## GeTiO₄ (space group Cc), -2% (100) biaxial strain
evGW0@PBEsol results
remark: doubtful: the step to a band edge, which was taken from another method's bands, may not hold here
theoretical smallest direct gap: 7.284 eV

## chalcopyrite MgSiP₂, uniaxial [100] strain of +1%
M06-SX results
theoretical smallest direct gap: 1.952 eV
experiment: unstrained MgSiP2 (I-42d): band gap 2.2 eV